Compound	Symmetry	Case	lab value	Theory	Average volume per atom [Å³/atom]
Zr4CoPdAs2	Pm	-	-	r²SCAN	18
LiCmMo2O8	I-4	-	-	r²SCAN	13
TaZnGa	Amm2	-	-	r²SCAN	15
ZrTi2C3	P-3m1	-	-	r²SCAN	11
GaSe0.896S0.104	P6_3/mmc	random alloy	-	r2SCAN+rVV10	24
Pt4Zn	I4/m	-	-	r²SCAN	15
YAG (Y3Al5O12)	Ia-3d	-	volume 10.83 Å³/atom (diffraction)	HSE06	11
YRhC2	Amm2	-1% uniaxial strain along [010]	-	PET-MAD-S 1.6 (machine-learned potential)	13